Simulation summary

r²SCAN run on C4 O3 Ti8 [C2/m], (001) surface, outermost layer Ti4C3O, subsurface Ti4CO2 finished: WF = 3.4 eV
r²SCAN run on Pd2 Rh3 V3 [Immm] finished: Fermi-level density of states = 0.81 per eV per atom
r²SCAN with spin–orbit coupling run on Ca2 Cl6 Pb1 [P-31m] finished: E_g (r2SCAN+SOC) = 3.69 eV
r²SCAN run on Mn2NiO8 [P-3], sheet, 2 layers finished: CBM depth below vacuum = 7.1 eV
HSE06 run on Cd2 Se3 Zn1 [P3m1], -3% axial strain along [0001] at fixed cross-section finished: calculated energy gap = 1.7 eV [experiment: unstrained Cd2 Se3 Zn1 (alloy, P63mc): band gap 1.99 eV (295 K, photoluminescence)]
r²SCAN with spin–orbit coupling run on In2 S2 Se2 Zn1 [P1] finished: Seebeck coefficient at zero doping and 900 K with 1/τ(E) ∝ DOS(E) = -923 μV/K
HSE06 with spin–orbit coupling run on ZrGeTe4 [Cmc21] finished: intrinsic σ/τ along the a axis at 300 K = 8.2e-06 ×10¹⁸ per Ω m s, intrinsic σ/τ along the a axis at 600 K = 0.011 ×10¹⁸ per Ω m s, intrinsic σ/τ along the a axis at 900 K = 0.18 ×10¹⁸ per Ω m s, relaxation-time-normalized electrical conductivity of the undoped crystal parallel to the b axis at 300 K = 4.9e-06 ×10¹⁸ per Ω m s, relaxation-time-normalized electrical conductivity of the undoped crystal parallel to the b axis at 600 K = 0.0058 ×10¹⁸ per Ω m s, relaxation-time-normalized electrical conductivity of the undoped crystal parallel to the b axis at 900 K = 0.076 ×10¹⁸ per Ω m s
r²SCANh run on O20 Sb12 Ti1 [I23] finished: calculated minimum direct band gap = 3.75 eV, calculated band gap including spin-orbit coupling = 3.39 eV, density = 6.13 g/cm³, formation energy ΔE_cp relative to the most competing phases = 99 meV/atom